crystal  space group  case  method  remark  result  measured
Pd₂Sr₂Si  Fdd2  -  DFT-r2SCAN  -  abs(C_Q) for Pd 223 MHz; max. NQR freq. (Pd) 61.4 MHz; EFG tensor eigenvalue V_zz for Si 1.71 ×10²¹ V/m²; EFG asymmetry parameter η at the Si site 0.91  -
CuLa₃GeSe₇  P6₃  -  r²SCAN+rVV10  -  mean Bader charge on lanthanum atoms 1.85 e; mean Bader charge on copper atoms 0.29 e; mean Bader charge on germanium atoms 1.04 e; mean Bader charge on selenium atoms -0.98 e  -
hexagonal HgO  -  -  r²SCAN+D3(BJ)  -  lattice parameter a 3.588 angstrom; c-axis length 8.760 angstrom  a = 3.577, c = 8.681 Å (diffraction)
ordered Mg₀.₅Hg₀.₂₅Zn₀.₂₅Te  Pmm2  (100)-plane biaxial strain: +1.6%  DFT (LDA)  -  theoretical energy band gap 0.83 eV  -
YLiC  P4₂/mmc  spin polarisation off  DFT-r2SCAN  -  E_form -0.12 eV per atom  -
Cu3Pd3In2SnSb  Pm  -  DFT-PBEsol  -  E_form -0.23 eV per atom  -
amorphous P11Se62S27  -  -  r²SCAN+rVV10  a learned potential made the glass  high-frequency dielectric constant 6.21; static dielectric constant ε_0 8.18  -
Ca2AuGe2  C2/m  -  DFT-r2SCAN  -  E_form -0.77 eV per atom  -
NaAsS₂  P2₁/c  -  a model fitted to full electron-phonon transport (PBEsol, on bands fitted to HSE06's, with spin-orbit coupling)  -  highest direction-averaged hole power factor (PF), modeled by a fit to full matrix elements 3.7 μW/(cm K²)  -
CaFI/WSi₂N₄ van der Waals heterostructure  -  -  r²SCAN+rVV10 with HSE06 band edges  this method failed a lab check: barrier for holes  valence band offset of the bottom layer with respect to the top layer 1.35 eV  -
BaPt2In2  P4/nmm  -  DFT-r2SCAN  -  E_form -0.80 eV per atom  -
W₂C (101) on a Cu (111) substrate, coincidence cell 4  -  -  r²SCAN+rVV10  -  work of separation per unit area 3.65 J m⁻²; shortest film–substrate distance 1.95 angstrom; ΔΦ (film relative to the substrate) -0.653 eV  -
V₂ZnTe₂O₁₀  P-1  -  DFT-r2SCAN  -  density of states effective mass for electrons 9.1 m0; N_c at room temperature 6.9e+20 cm⁻³; CB1–CB2 separation 0.15 eV; hole mass 1.6 m0; density of states effective mass of holes 2.3 m0; valence-band effective DOS at room temperature 9e+19 cm⁻³  -
In₂FeO₄  I4₁/amd  -  r²SCAN+U  -  B/G 2.83; longitudinal wave velocity 5.95 km s⁻¹; v_t 2.91 km s⁻¹; average sound speed v_avg 3.27 km s⁻¹; Debye temp. 414 K; κ_ph,min 1.2 W m⁻¹ K⁻¹  -
In₂AuSc  P4/mmm  -  DFT-r2SCAN  -  mean atomic volume 20.6 Å3/atom  -
SnTaTi₂  P4₂/mmc  Ta_Sn⁰ defect, relative to the pure elements, supercell of 32 atoms  r²SCAN+SOC  -  E_f 0.29 eV  -
OsCuTlCl₆  C2  189Os nuclear gamma resonance (NGR) spectrum  r²SCAN+rVV10  -  isomer shift δ at the Os site referred to the iridium-189 source 1.47 mm/s  -
AuV  C2/m  -  DFT-r2SCAN  -  incompressibility 134 GPa  -
pyrite-type PdN₂  -  -  HISS  -  theoretical max. energy gap near E_F 1.893 eV; theoretical E_LUMO − E_HOMO 1.893 eV  -
RhNbSi  F-43m  -  RPA@r²SCAN  -  E_form -0.63 eV per atom  -
SnCrPtO₆  P4₂nm  -  DFT-r2SCAN  -  rms vibrational amplitude of oxygen in the c direction at 298 K 0.061 angstrom; r.m.s. amplitude of thermal vibration of O transverse to the c-axis at T = 298 K 0.076 angstrom  -
AlHgTeI  P3m1  -  r²SCAN+rVV10  -  occupied Te 5p band center relative to the valence band maximum -2.53 eV; iodine 5p occupation number per atom 5.3; occupied I 5p band center relative to the valence band maximum -1.66 eV  -
RuZr₄Hf  C2/m  99Ru nuclear gamma resonance (NGR) spectrum  DFT-r2SCAN  -  chemical isomer shift of Ru relative to ruthenium metal 0.02 mm/s; signed quadrupole coupling constant (QCC) of Ru 0.48 mm/s; EFG tensor eigenvalue V_zz for Ru 6.14 ×10²¹ V/m²; EFG asymmetry parameter η at the Ru site 0.08  -
Sn₇Rh₂Sr₃  Cmmm  -  DFT-r2SCAN  -  real permittivity ε′ at 633 nm -3.4; dielectric loss factor ε″ at 633 nm wavelength 12  -